Computed values

Zr2Be2Cd [Cmmm, orthorhombic]
functional: r2SCAN
mean atomic volume: 16.8 Å^3/atom

NaAlSi2N4 [Pc, monoclinic]
functional: r2SCAN
mean atomic volume: 10.5 Å^3/atom

MgYAlPb2 [P3m1, trigonal]
functional: HSE03
mean atomic volume: 27.3 Å^3/atom

ZrIr [Pnma]
functional: r2SCAN
mean atomic volume: 18.4 Å^3/atom
experiment: ZrIr (Pm-3m): volume = 18.26 Å³/atom (diffraction)

TaRhPt2 [P4/mmm]
functional: LDA
mean atomic volume: 14.7 Å^3/atom

Ca2SCl2 [R-3m, rhombohedral]
functional: r2SCAN+rVV10
mean atomic volume: 25.6 Å^3/atom

NbPSe [Immm, orthorhombic]
functional: r2SCAN
mean atomic volume: 17.6 Å^3/atom
experiment: volume = 17.15 Å³/atom (diffraction)

IrWO6 [R-3, rhombohedral]
functional: r2SCAN+U
mean atomic volume: 12.9 Å^3/atom